DFT results

Formula & Space group & Case & experimental value & Method & Atomic volume [Å3/atom] \\
\hline
Cr5FeIr2N2 & I4/mmm, no. 139 & - & - & PET-OMat-S (machine-learned potential) & 11 \\
SrCo2In5 & Immm, no. 71 & - & - & r2SCAN & 23 \\
TlBaNpS4 & I4mm & - & - & r²SCAN+rVV10 & 30 \\
PdPtAuCu2 & Cm, no. 8 & - & - & r²SCAN+SOC & 14 \\
Ca2LaNi & P4mm, no. 99 & - & - & LDA & 28 \\
Hf2Ru6C & Fm-3m, no. 225 & - & - & MACE-MPA-0 (machine-learned potential) & 14 \\
VTe3 & P21/m, no. 11 & - & - & r²SCAN+rVV10 & 28 \\
La2Au4Ga3Sb & P-4m2 & - & - & r2SCAN & 22 \\
ScBiSe & P4/nmm, no. 129 & - & - & HSE06 & 25 \\
HfZrW4 & F-43m & - & - & PBEsol & 18 \\
Na2MnI2Cl2 & C2/m, no. 12 & - & - & r²SCAN+U+rVV10 & 29 \\
Ba2CuAuO4 & P4/mmm, no. 123 & - & - & HISS & 17 \\
Ni2PtIn & P4/mmm, no. 123 & - & - & r2SCAN & 14 \\
Au3Mg & I4/mmm, no. 139 & - & Au3Mg (Cmcm): volume 16.92 Å³/atom (diffraction) & EAM (force field) & 18 \\
PrScPt2Zn & F222 & - & - & PBEsol+U & 20 \\
Pb6S3Se2Te & C2/m & - & - & PBEsol & 28 \\
In5NP3As & R3m, no. 160 & - & - & PET-OMat-S (machine-learned potential) & 25 \\
Zn5CdGeO8 & Immm, no. 71 & - & - & HSE06 & 11 \\
Pd12AuSn3 & P4/mmm, no. 123 & under uniaxial strain of +2% in the [001] direction & - & PET-OMat-S (machine-learned potential) & 16 \\
CoRh2Ir & I-4m2, no. 119 & - & - & PBEsol & 13 \\
Y15AgTi15MoO56 & R-3m, no. 166 & - & - & r2SCAN & 12 \\
Sc4CoSb & C2/c, no. 15 & - & - & r2SCAN & 22 \\
K2AgAsSeS3 & Cm, no. 8 & - & - & r2SCAN & 27 \\
VGa & Cmcm & - & - & r2SCAN & 14 \\
Zr2RuPd & P4/mmm, no. 123 & - & - & r2SCAN & 18 \\
Cu3C & R-3c & - & - & r2SCAN & 11 \\
B7P2As3Sb2 & R3m, no. 160 & - & - & PBEsol & 14 \\
C6H7NO3S & Pca21, no. 29 & - & volume 10.55 Å³/atom (120 K, diffraction) & r²SCAN+rVV10 & 10 \\
CaAgP & F-43m, no. 216 & - & CaAgP (P-62m): volume 19.93 Å³/atom (diffraction) & vdW-DF-cx & 21 \\
Na4CdP2 & Pmn21, no. 31 & - & - & r²SCAN+rVV10 & 24 \\
Li5PS & P4/mmm, no. 123 & - & - & HSE06 & 14 \\
half-Heusler HoNiSb & - & - & volume 20.46 Å³/atom (diffraction) & r²SCANh & 21 \\